Computed values

1. Li2NiF4 (I4/mmm): r²SCAN calculated least direct gap 3.38 eV
2. low-temperature LaIr2Si2: GGA-PBEsol bulk modulus 165 GPa
3. SnMgO2 (P4mm), at 4 GPa: HSE06@PBE calculated band gap 1.68 eV
4. PdSeO4 (C2/c): r²SCAN shear modulus 12 GPa, Young's modulus 30 GPa
5. WMoAs2Se2 (Amm2): r²SCAN net moment 0.00 μB per atom
6. LiMg2AlF8 (Cmm2): G0W0 with the Bethe-Salpeter equation (from r2SCAN) calculated optical gap by G0W0 and the Bethe-Salpeter equation 11.00 eV, energy of the lowest direct exciton by G0W0 and the Bethe-Salpeter equation 11.00 eV, calculated binding energy of the exciton that the optical gap counts 1.19 eV
7. LuNi2 Laves phase: GGA-PBE volume 14.9 Å³ per atom [measured: volume = 14.69 Å³/atom (diffraction)]
8. Al3GaP4 (P-43m), +0.8% biaxial strain in the (111) plane: GW (G0W0@PBEsol) calculated band gap 2.15 eV
9. MgCdSe2 (P3m1): PET-OMAD-S (machine-learned potential) bulk modulus 47 GPa
10. ZrVSe4 (Pc), neutral V interstitial, 24-atom cell: HSE net spin moment of the cell 9.031 μB, largest spin moment on one atom 1.874 μB
11. NiBr2 (I4_1/amd): r2SCAN+rVV10 net moment 0.00 μB per atom
12. Au3AsSe3 (R3c), compare: mixture: DFT-LDA volume in LDA 21.13 Å³ per atom, formation energy in LDA 0.013 eV per atom